{"compound": "BeNa4H6", "space_group": "No. 9", "method": "r²SCAN", "hole effective mass at 9° from [10−1] [mₑ]": 2.0, "effective hole mass parallel to b [mₑ]": 3.1, "hole effective mass at 8° from [101] [mₑ]": 3.3}
{"compound": "Zn9Cu2Zr", "space_group": "No. 191", "method": "r²SCAN", "bare conduction-electron plasma energy Ep [eV]": 5.64, "smallest principal value of unscreened ħω_p [eV]": 4.65, "lowest-energy plasmon [eV]": 13.16, "−ε1/ε2 at 633 nm": 0.07, "total solar absorptance of an opaque surface [%]": 32, "T_lum (film thickness 10 nm) [%]": 12}
{"compound": "Sc3Cu2CsTe6", "space_group": "No. 12", "method": "HSE06+SOC", "undoped electrical conductivity over relaxation time at room temperature [×10¹⁸ per Ω m s]": 0.00021, "undoped electrical conductivity over relaxation time at 600 K [×10¹⁸ per Ω m s]": 0.058, "undoped electrical conductivity over relaxation time at 900 K [×10¹⁸ per Ω m s]": 0.47}
{"compound": "Cu2BaO2", "space_group": "No. 141", "measured": "volume 16.48 Å³/atom (diffraction)", "method": "r²SCAN+D3(BJ)", "atomic volume [Å³/atom]": 16}
{"compound": "Sc2AsTe", "space_group": "No. 166", "system": "+2% uniaxial strain along [11-20]", "method": "BEEF-vdW", "theoretical energy band gap [eV]": 0.0}
{"compound": "TaCa6O8", "space_group": "No. 225", "method": "MACE-MPA-0 (machine-learned potential)", "ΔEf [eV/atom]": -3.1}
{"compound": "Ga2Gd3", "space_group": "No. 140", "method": "r²SCAN", "Gd 5d contribution to N(EF) in states per eV per Gd atom": 0.50, "Gd 4f contribution to N(EF) in states per eV per Gd atom": 0.023, "Ga 4s contribution to N(EF) in states per eV per Ga atom": 0.008, "Ga 4p contribution to N(EF) in states per eV per Ga atom": 0.32}
{"compound": "NbY3O7", "space_group": "No. 2", "system": "electrons in the conduction band", "method": "r²SCAN+SOC", "peak thermoelectric power factor per relaxation time at room temperature [×10¹⁰ W/(m K² s)]": 9.9, "peak thermoelectric power factor per relaxation time at 600 K [×10¹⁰ W/(m K² s)]": 21, "peak thermoelectric power factor per relaxation time at 900 K [×10¹⁰ W/(m K² s)]": 30}
{"compound": "CrTiB3", "space_group": "No. 63", "method": "r²SCAN", "Ti 3d contribution to N(EF) in states per eV per Ti atom": 0.54, "Cr 3d contribution to N(EF) in states per eV per Cr atom": 1.43, "B 2p contribution to N(EF) in states per eV per B atom": 0.088}
{"compound": "AgAuZrHf", "space_group": "No. 99", "method": "r²SCAN", "average DOS within approximately ±0.2 eV of the Fermi level [states/eV per atom]": 0.506, "average Fermi velocity [10⁵ m/s]": 4.835, "orientationally averaged unscreened plasma frequency [eV]": 4.269, "in-plane Drude plasma frequency [eV]": 4.430, "Drude plasma energy ħω_p along the c axis [eV]": 3.927, "mean ρ0 × λ over crystal directions [10⁻¹⁶ Ω m²]": 14.39}
{"compound": "W3NbS7Se", "space_group": "No. 8", "method": "r²SCAN+D3(BJ)", "cell length a [Å]": 12.37, "b-axis length [Å]": 3.235, "c-axis length [Å]": 11.21, "density [g/cc]": 7.093, "nearest-neighbor distance averaged over all atoms [Å]": 2.418, "β angle of the conventional unit cell [degrees]": 98.52}
{"compound": "ZrH2Cl6", "space_group": "No. 15", "method": "r²SCAN+rVV10", "theoretical smallest direct gap [eV]": 3.89}
{"compound": "PdHf2Si2", "space_group": "No. 71", "system": "at 1.5 GPa", "method": "r²SCAN", "average DOS within approximately ±0.2 eV of the Fermi level [states/eV per atom]": 0.487}
{"compound": "Ga3AuY2", "space_group": "No. 69", "method": "r²SCAN", "CIE 1976 lightness": 75, "CIELAB a*": 5, "b*": 4, "C*": 7}
{"compound": "ScNiAl3", "space_group": "Pnma", "method": "r²SCAN", "reflection dip wavelength λ_dip [nm]": 560, "reflectivity at the bottom of the spectral dip [%]": 49}
{"compound": "AlAgS2", "space_group": "No. 156", "system": "substitutional platinum on the aluminum site (PtAl), 1 in 9", "method": "LDA", "remark": "doubtful: it includes the strain energy of another functional's geometry", "substitution energy [eV]": 2.6}